Calculations on Cd3S3TeZn (space group P3m1, No. 156) (uniaxial strain ∥ [11-20]: +2%) with HSE06 yield a calculated VBM–CBM gap of 0.59 eV. With PBEsol, we obtain for the (001) NTi2Zn surface (space group Cmcm, No. 63) (thickness t = 6.2 Å) a calculated VBM–CBM gap of 0.00 eV. Calculations on CaGe2O10SrTi2 (space group P21, No. 4) with HSE06 yield a calculated VBM–CBM gap of 4.47 eV. Calculations on CsEuF6Rb2 (space group C2/m, No. 12) with HSE06 yield a calculated VBM–CBM gap of 5.22 eV. With r2SCAN, we obtain for CdPd2Pr2 (space group P4/mbm, No. 127) (remark: 4f levels left out) a calculated VBM–CBM gap of 0.00 eV. Calculations on KSbSe2 (space group P-1, No. 2) (r2SCAN+rVV10 optimized structure) with B3LYP yield a calculated VBM–CBM gap of 2.50 eV. Calculations on Sn3Te5Zn2 (space group R-3m, No. 166) (at the lattice parameters of Pb3Zn2Te5) with r2SCAN yield a calculated VBM–CBM gap of 0.00 eV. With r2SCAN, we obtain for K2PtTe2 (space group Immm) a calculated VBM–CBM gap of 1.02 eV. In experiments on unstrained As2CdGe (I-42d), the band gap is 0.57 eV. With HSE06, we obtain for chalcopyrite As2CdGe (uniaxial strain ∥ [110]: +1.5%) a calculated VBM–CBM gap of 0.39 eV. With GLLB-SC, we obtain for BSb (space group F-43m, No. 216) a calculated VBM–CBM gap of 1.12 eV. With DD-RSH-CAM with spin-orbit coupling, we obtain for BeS5Zn4 (space group I-4, No. 82) a calculated VBM–CBM gap of 4.53 eV. With SCAN, we obtain for FeLa2NiO6 (space group R-3, No. 148) (remark: doubtful: the run may have ended in a false, metastable or unconverged electronic or spin state) a calculated VBM–CBM gap of 0.00 eV. Calculations on CsKSnSe2S (space group C2/m) with HSE06 yield a calculated VBM–CBM gap of 2.83 eV. With PBEsol, we obtain for Nb4NiPdS8 (space group P-1, No. 2) a calculated VBM–CBM gap of 0.00 eV. Calculations on CsPaPt2Sb2 (space group P-3m1) with HSE06 yield a calculated VBM–CBM gap of 0.00 eV. With HSE06, we obtain for GdAuSi (space group P63/mmc) a calculated VBM–CBM gap of 0.00 eV. In experiments on IK (Fm-3m), the band gap is 6.0 eV (rocksalt). Calculations on IK (space group Fm-3m, No. 225) with r2SCAN yield a calculated VBM–CBM gap of 4.58 eV. Calculations on CsGdHgTe3 (space group Cmcm, No. 63) with r2SCAN+rVV10 yield a calculated VBM–CBM gap of 1.36 eV. With PBEsol, we obtain for Ge3N4O2Si (space group P1, No. 1) (+3% (001) biaxial strain) a calculated VBM–CBM gap of 2.87 eV. With HSE06, we obtain for BeHg3S4 (space group I-42m, No. 121) a calculated VBM–CBM gap of 1.39 eV. With HSE06, we obtain for Ag2O12Te2ThZn3 (space group I41/acd, No. 142) a calculated VBM–CBM gap of 2.39 eV. Calculations on BaAlSiH (space group P3m1) with r2SCAN yield a calculated VBM–CBM gap of 0.97 eV. In the lab, AsIn (wurtzite, P63mc) shows a band gap of 0.44 eV (nanostructure, 300 K, polarized photocurrent spectroscopy). With r2SCAN, we obtain for wurtzite AsIn (space group P63mc, No. 186) (remark: doubtful: the gap is so narrow that the bands may be crossed or inverted) a calculated VBM–CBM gap of 0.14 eV. Calculations on Cd3SnS3Te (space group R3m) (on the lattice of Cd3ZnS3Te) with GW (G0W0@r2SCAN) yield a calculated VBM–CBM gap of 1.56 eV.